Reported measurements

- K2PtC4Br2N4 (P21/c, Z = 2, diffraction): cell volume V (measured) 534.7 Å³, or 20.57 Å³ per atom
- Cs2CoF6 (Fm-3m, 36 atoms per cell, diffraction): cell volume V (measured) 708.3 Å³, or 19.68 Å³ per atom
- NiMgBi (cubic fluorite-like, F-43m, 12 atoms per cell): cell volume V (measured) 234.4 Å³, or 19.54 Å³ per atom
- K3NO4 (Pnma, 32 atoms per cell, diffraction): cell volume V (measured) 492.1 Å³, or 15.38 Å³ per atom
- Ca2CoSi2O7 (P-421m, Z = 2, diffraction): cell volume V (measured) 307.1 Å³, or 12.80 Å³ per atom
- MnAlCu2 (Fm-3m, Z = 4): cell volume V (measured) 212.6 Å³, or 13.29 Å³ per atom
- Cr2Al (C48 type, I4/mmm, Z = 2): cell volume V (measured) 78.03 Å³, or 13.01 Å³ per atom
- UCo2 (C15, Fd-3m, Z = 8): cell volume V (measured) 339.8 Å³, or 14.16 Å³ per atom
- Co2BiBP2O10 (P21/m, Z = 2, 293 K, diffraction): cell volume V (measured) 349.4 Å³, or 10.92 Å³ per atom
- S (P21/c, 28 atoms per cell, diffraction): cell volume V (measured) 742 Å³, or 26.50 Å³ per atom